Simulation summary

Task: estimate the r2SCAN result for Ga3Al5PAs7 (space group Pm).
Answer: atomic volume 22.5 Å³ per atom

Task: estimate the r²SCAN+rVV10 result for WZ InP (at 600 K).
Answer: phonon thermal conductivity 21 W m-1 K-1, lattice thermal conductivity κ_pure of isotopically pure material 21 W m-1 K-1, lattice thermal conductivity including grain-boundary scattering (100 nm grains) 8.3 W m-1 K-1, lattice thermal diffusivity αL 13 mm²/s, volumetric specific heat at constant volume 1.58 MJ/(m³ K) and specific-heat-weighted anharmonic phonon linewidth in percent of frequency 0.80

Task: estimate the HSE06+SOC result for holes in Mg3WO6 (space group P21/c).
Answer: S (900 K, doping 1e+18 cm⁻³) 844 μV K⁻¹, S (900 K, doping 1e+19 cm⁻³) 646 μV K⁻¹, S (900 K, doping 1e+20 cm⁻³) 448 μV K⁻¹ and S (900 K, doping 1e+21 cm⁻³) 253 μV K⁻¹

Task: estimate the r²SCAN+rVV10 result for Cs2TlBi2 intermetallic (space group C2/c, #15).
Answer: EFG Vzz (Bi) -99.4 ×10²¹ V/m², η of the EFG at Bi 0.44, abs(CQ) for Bi 1014 MHz and highest pure quadrupole resonance frequency of bismuth 166 MHz

Task: estimate the rVV10 result for a sheet of nickel selenide NiSe (space group R-3m, #166) (4 layers).
Answer: vacuum work function 4.86 eV

Q: What does r²SCAN with HSE06 band edges give for Mg_Li in Rb2Li2SiO4 (space group P-1, #2) (site 2i at 0.43 0.19 0.44, in the growth that favours it most) (remark: further charges may be stable)?
A: The ΔEf(q = +1) with the Fermi energy at the VBM is -2.71 eV and the ΔEf(q = -1) with the Fermi energy at the VBM is 8.45 eV.

Task: estimate the r2SCAN result for CsTaB2O6 (space group Pmn2_1, #31).
Answer: Bader partial charge averaged over Cs sites 0.91 e, Bader partial charge averaged over Ta sites 3.11 e, Bader partial charge averaged over B sites 2.42 e and Bader partial charge averaged over O sites -1.48 e

Task: estimate the r²SCAN+SOC result for electrons in barium tin oxide Ba3SnO (space group Imma, #74) (remark: The undoped crystal's own electrons and holes change the coefficient by 10 μV/K or more up to 10¹⁹ per cm³ at 300 K, up to 10²⁰ at 600 K and up to 10²⁰ at 900 K, and the second set's often at heavier doping and lower temperature too. Those values, of which some even have their sign reversed, hang on the gap, and on giving electrons and holes the same relaxation time. r2SCAN can close a real gap).
Answer: S (900 K, doping 1e+18 cm⁻³) 25 μV K⁻¹, S (900 K, doping 1e+19 cm⁻³) 14 μV K⁻¹, S (900 K, doping 1e+20 cm⁻³) -79 μV K⁻¹ and S (900 K, doping 1e+21 cm⁻³) -113 μV K⁻¹

Q: What does r2SCAN give for Sc2NiCu3 intermetallic (space group R-3m, #166)?
A: The absorptive part of the interband relative permittivity at 3 eV is 12 and the absorptive part of the interband relative permittivity at 5 eV is 7.2.

Task: estimate the r²SCAN+SOC result for TiAu4 intermetallic (space group I4/m, #87).
Answer: m_orb(Au) for M ∥ c 0.005 μB and Au orbital moment for magnetization along the a axis 0.001 μB

Task: estimate the r²SCAN+rVV10 result for the barium tin sulfide Ba2SnS4 (space group P2_1/m, #11).
Answer: atomic volume 29.3 Å³ per atom
Measurements on Ba2SnS4 (Pna21) find a volume of 29.54 Å³/atom (diffraction).

Task: estimate the r²SCAN+U+rVV10 result for the rubidium barium manganese iodide Rb2BaMnI6 (space group R-3, #148).
Answer: distance between the nearest manganese and iodine atoms 2.92 Å, distance between the nearest barium and iodine atoms 3.39 Å and distance between the nearest rubidium and iodine atoms 3.63 Å

Task: estimate the r2SCAN result for a (0001)-oriented surface of ytterbium zinc arsenide YbZn2As2 (space group P-3m1, #164) (Zn termination above As).
Answer: vacuum work function 3.62 eV

Task: estimate the r2SCAN result for Sr2ZnN2 (space group I4/mmm).
Answer: G-modulus 38 GPa and tensile modulus 97 GPa

Task: estimate the r²SCAN+rVV10 result for CdIn4Sb4Se (space group R3m, #160).
Answer: bulk modulus K 46 GPa

Task: estimate the r²SCAN with HSE06 band edges result for V_P in Cd2GeSiP4 (space group I-4, #82) (in the growth that favours it most).
Answer: ΔEf(q = -3) with the Fermi energy at the VBM 7.11 eV

Q: What does r2SCAN give for LaSiP3 (space group Pna2_1, #33)?
A: The c-axis hole mass mh,c is 1.7 mₑ, the hole effective mass along a is 2.5 mₑ and the hole effective mass along b is 4.6 mₑ.

Q: What does PBEsol+DMFT give for Ta4Co7Ag intermetallic (space group R-3m, #166) (-2% uniaxial strain along [1-100])?
A: The maximum dynamically screened moment of a d shell in the paramagnetic state is 0.345 μB, the max. d-shell μ_inst is 1.508 μB and the effective mass enhancement is 1.419.

Q: What does HSE06 give for Sc2CuAuC (space group P4/mmm) (at 4 GPa)?
A: The lowest optical phonon frequency at Γ (imaginary shown as negative) is 70.36 1/cm.

Q: What does r²SCAN with HSE06 band edges give for F_O in calcium bismuth vanadium oxide CaBi6V4O20 (space group P-1, #2) (site 2i at 0.25 0.19 0.76, in the growth that favours it most)?
A: The ΔHf (EF = E_VBM + Eg/2) is 0.22 eV.

Task: estimate the r2SCAN result for RhPt4 intermetallic (space group I4/m, #87).
Answer: absorptive part of the interband relative permittivity at 0.5 eV 145, absorptive part of the interband relative permittivity at 0.75 eV 71, absorptive part of the interband relative permittivity at 1 eV 53, absorptive part of the interband relative permittivity at 1.25 eV 41, absorptive part of the interband relative permittivity at 1.5 eV 34 and absorptive part of the interband relative permittivity at 2 eV 24

Task: estimate the r2SCAN result for BaSr4O5 (space group C2/m).
Answer: calculated density 5.24 g/cc, decomposition energy (negative if stable) 17 meV/atom and cohesive energy (E_coh) 5.25 eV per atom

Q: What does r2SCAN give for the (100) surface of CoAs2 (space group Pnnm) (ending in As over Co)?
A: The surface formation energy is 1.79 J m⁻².

Q: What does r2SCAN give for RbAl(SeO4)2 (space group P-3m1, #164)?
A: The mean Bader basin volume V_Bader of Rb is 26.3 Å3, the mean Bader basin volume V_Bader of Al is 3.2 Å3, the mean Bader basin volume V_Bader of Se is 8.2 Å3 and the mean Bader basin volume V_Bader of O is 16.6 Å3.

Task: estimate the mBEEF result for neutral V_F (site 2 of 2) in Ba2AuTe2F2 (space group P-4m2, #115) (28-atom cell, from the pure elements) (remark: doubtful: it includes the strain energy of another functional's geometry).
Answer: ΔEf 5.02 eV

Task: estimate the HSE06+SOC result for holes in chalcopyrite CuGaSe2.
Answer: (PF/τ)_max (300 K) 10 ×10¹⁰ W/(m K² s), (PF/τ)_max (600 K) 35 ×10¹⁰ W/(m K² s) and (PF/τ)_max (900 K) 64 ×10¹⁰ W/(m K² s)

Task: estimate the HSE06+SOC result for holes in CsSbF6 (space group R-3) (remark: The holes are so heavy that they may hop rather than move in bands, which the calculation assumes).
Answer: S (900 K, doping 1e+18 cm⁻³) 924 μV K⁻¹, S (900 K, doping 1e+19 cm⁻³) 726 μV K⁻¹, S (900 K, doping 1e+20 cm⁻³) 527 μV K⁻¹ and S (900 K, doping 1e+21 cm⁻³) 328 μV K⁻¹

Task: estimate the r2SCAN result for hcp Pr (remark: metallic, and in good metals electrons carry most of the heat).
Answer: Pugh's ductility index (B/G) 1.72, speed of sound (longitudinal) 2.52 km s⁻¹, transverse speed of sound 1.44 km s⁻¹, average sound velocity 1.60 km s⁻¹, Debye characteristic temperature 143 K and theoretical minimum κL 0.27 W m-1 K-1
Measurements on Pr (hexagonal, P63/mmc) find a longitudinal speed of sound of 2660 m/s (293 K) and a Debye temperature of 138 K.

Task: estimate the r2SCAN result for the (111) surface of B2 ScCd (space group Pm-3m) (ending in half a plane of Cd over Sc).
Answer: surface formation energy 1.39 J m⁻²

Q: What does r2SCAN give for Ta6FeGa2 intermetallic (space group P-62m, #189)?
A: The Curie transition temperature is 72 K, the mean-field estimate of the ordering temperature is 145 K and the Curie–Weiss θ is 145 K.

Q: What does r²SCAN+rVV10 give for CH6ClN2NaO2 (space group Pmn21)?
A: The EFG Vzz (C) is 2.94 ×10²¹ V/m², the η of the EFG at C is 0.06, the EFG Vzz (Cl) is 0.66 ×10²¹ V/m², the η of the EFG at Cl is 0.81, the abs(CQ) for Cl is 1.30 MHz and the highest pure quadrupole resonance frequency of chlorine is 0.717 MHz.

Task: estimate the PBEsol result for Ga4P3Sb (space group P-43m, #215).
Answer: lowest optical phonon frequency at Γ (imaginary shown as negative) 76.50 1/cm, direction-averaged lattice contribution to the thermal conductivity at 300 K 27.93 W m-1 K-1 and Tr(κL)/3 at 300 K with zero isotopic mass variance 28.98 W m-1 K-1